What is the electron affinity of tin? It is 1.11 eV.

What is the electron affinity of antimony? It is 1.05 eV.

The electron affinity of the tellurium atom is 1.97 eV.

The element iodine has an electron affinity of 3.06 eV.